{"compound": "HfTi2Nb2", "space_group": "P21/m", "method": "r²SCAN", "E above hull [meV/atom]": 87, "cohesion energy [eV/atom]": 5.64, "DOS at E_F [per eV per atom]": 0.93, "band-structure Sommerfeld coefficient γ_band [mJ/(mol K²)]": 10.95, "density [g/cm³]": 8.23, "formation energy with SOC [eV/atom]": 0.073}
{"compound": "CaIrSn", "space_group": "P-62m", "method": "r²SCAN", "E above hull [meV/atom]": 42, "cohesion energy [eV/atom]": 4.76, "DOS at E_F [per eV per atom]": 0.48, "band-structure Sommerfeld coefficient γ_band [mJ/(mol K²)]": 3.42, "density [g/cm³]": 9.08, "formation energy with SOC [eV/atom]": -0.575}
{"compound": "magnesium silicide (Mg2Si)", "space_group": "P-62m", "measured": "Mg2Si (Fm-3m): density = 1.94 g/cm³ (300 K)", "method": "r²SCAN", "E above hull [meV/atom]": 96, "cohesion energy [eV/atom]": 2.80, "DOS at E_F [per eV per atom]": 0.16, "band-structure Sommerfeld coefficient γ_band [mJ/(mol K²)]": 1.11, "density [g/cm³]": 2.18}
{"compound": "Sr2Pd3Ga4Al", "space_group": "P-4m2", "method": "r²SCAN", "E above hull [meV/atom]": 81, "cohesion energy [eV/atom]": 3.75, "DOS at E_F [per eV per atom]": 0.53, "band-structure Sommerfeld coefficient γ_band [mJ/(mol K²)]": 12.6, "density [g/cm³]": 6.60}
{"compound": "Ta₃IrAl₂C", "space_group": "Fd-3m", "method": "r²SCAN", "E above hull [meV/atom]": 0.0, "cohesion energy [eV/atom]": 7.36, "DOS at E_F [per eV per atom]": 0.31, "band-structure Sommerfeld coefficient γ_band [mJ/(mol K²)]": 5.18, "density [g/cm³]": 13.32, "formation energy with SOC [eV/atom]": -0.823}
{"compound": "La₆PtIn₂", "space_group": "P-62m", "method": "r²SCAN", "E above hull [meV/atom]": 26, "cohesion energy [eV/atom]": 4.40, "DOS at E_F [per eV per atom]": 0.86, "band-structure Sommerfeld coefficient γ_band [mJ/(mol K²)]": 18.27, "density [g/cm³]": 7.16, "formation energy with SOC [eV/atom]": -0.612}
{"compound": "Ba₂AgIn₄Al₃", "space_group": "P-4m2", "method": "r²SCAN", "E above hull [meV/atom]": 35, "cohesion energy [eV/atom]": 3.11, "DOS at E_F [per eV per atom]": 0.33, "band-structure Sommerfeld coefficient γ_band [mJ/(mol K²)]": 7.9, "density [g/cm³]": 5.75}
{"compound": "AgIn₅Te₈", "space_group": "F-43m", "measured": "AgIn5Te8 (P-42m): formation enthalpy = -507 kJ/mol, or -0.375 eV per atom (at 298 K, by electromotive force measurements)", "method": "r2SCAN+rVV10", "E above hull [meV/atom]": 62, "cohesion energy [eV/atom]": 2.94, "DOS at E_F [per eV per atom]": 0.04, "band-structure Sommerfeld coefficient γ_band [mJ/(mol K²)]": 1.4, "density [g/cm³]": 6.19, "formation energy with SOC [eV/atom]": -0.336}
{"compound": "Sc₅Cu₂", "space_group": "C2/c", "method": "r²SCAN", "E above hull [meV/atom]": 42, "cohesion energy [eV/atom]": 4.12, "DOS at E_F [per eV per atom]": 0.84, "band-structure Sommerfeld coefficient γ_band [mJ/(mol K²)]": 13.79, "density [g/cm³]": 4.04}
{"compound": "SmRhBi", "space_group": "Pnma", "method": "r²SCAN", "remark": "4f levels left out", "E above hull [meV/atom]": 18, "DOS at E_F [per eV per atom]": 0.55, "band-structure Sommerfeld coefficient γ_band [mJ/(mol K²)]": 3.93, "density [g/cm³]": 11.06, "formation energy with SOC [eV/atom]": -0.799}
{"compound": "TiTaMnCo", "space_group": "P4mm", "method": "r²SCAN", "E above hull [meV/atom]": 45, "cohesion energy [eV/atom]": 5.37, "DOS at E_F [per eV per atom]": 0.60, "band-structure Sommerfeld coefficient γ_band [mJ/(mol K²)]": 5.68, "density [g/cm³]": 10.38, "formation energy with SOC [eV/atom]": -0.231}
{"compound": "CuZnRuO₄", "space_group": "Imma", "method": "r²SCAN", "E above hull [meV/atom]": 51, "cohesion energy [eV/atom]": 4.44, "DOS at E_F [per eV per atom]": 0.21, "band-structure Sommerfeld coefficient γ_band [mJ/(mol K²)]": 3.36, "density [g/cm³]": 6.39}
{"compound": "copper(I) hexafluoroarsenate (CuAsF6)", "space_group": "Fm-3m", "method": "r²SCAN", "E above hull [meV/atom]": 104, "cohesion energy [eV/atom]": 3.51, "DOS at E_F [per eV per atom]": 0.12, "band-structure Sommerfeld coefficient γ_band [mJ/(mol K²)]": 2.16, "density [g/cm³]": 3.56}
{"compound": "Ag₃Te₂", "space_group": "Ibam", "method": "r²SCAN", "E above hull [meV/atom]": 31, "cohesion energy [eV/atom]": 2.69, "DOS at E_F [per eV per atom]": 0.43, "band-structure Sommerfeld coefficient γ_band [mJ/(mol K²)]": 5.05, "density [g/cm³]": 7.98, "formation energy with SOC [eV/atom]": -0.062}
{"compound": "BaCu₂Ga₅", "space_group": "Immm", "method": "r²SCAN", "E above hull [meV/atom]": 66, "cohesion energy [eV/atom]": 3.30, "DOS at E_F [per eV per atom]": 0.33, "band-structure Sommerfeld coefficient γ_band [mJ/(mol K²)]": 6.16, "density [g/cm³]": 6.80}
{"compound": "Ca₂Cu₂Ga", "space_group": "Immm", "method": "r²SCAN", "E above hull [meV/atom]": 0.0, "cohesion energy [eV/atom]": 3.26, "DOS at E_F [per eV per atom]": 0.42, "band-structure Sommerfeld coefficient γ_band [mJ/(mol K²)]": 4.95, "density [g/cm³]": 4.49}